Task: estimate the HSE06 result for TiCoPtAl intermetallic in #119.
Answer: bulk modulus 208 GPa

Q: What does r2SCAN give for Ba1 O6 Sb1 Sr1 Y1 in #216?
A: The bulk modulus is 142 GPa.

Q: What does r²SCAN+rVV10 give for the lanthanum selenide La6Se5 in #12?
A: The bulk modulus is 64 GPa.

Task: estimate the r2SCAN result for Ca4MgZn3 intermetallic in #166.
Answer: bulk modulus 33 GPa

Q: What does r2SCAN give for Pd2Ag3Au intermetallic in #65?
A: The bulk modulus is 135 GPa.

Task: estimate the r2SCAN result for Ba3Au2Al7 intermetallic in #166.
Answer: bulk modulus 55 GPa

Q: What does HSE06 give for the chromium indium boride Cr2InB2 in #65?
A: The bulk modulus is 209 GPa.

Q: What does PBE give for filled skutterudite LaRu4P12?
A: The bulk modulus is 163 GPa.
When it is measured, the bulk modulus is 172 GPa (powder, high-pressure synchrotron XRD).

Task: estimate the r2SCAN result for the silver magnesium gallium fluoride AgMgGaF6 in #163.
Answer: bulk modulus 57 GPa

Q: What does r2SCAN give for Sc2Ga3Si2 in C2/m?
A: The bulk modulus is 93 GPa.

Q: What does PET-MAD-S 1.6 (machine-learned potential) give for Cs1 F10 P2 Rb3 in #25?
A: The bulk modulus is 22 GPa.

Q: What does r2SCAN give for Zr4PtCu intermetallic in #97?
A: The bulk modulus is 131 GPa.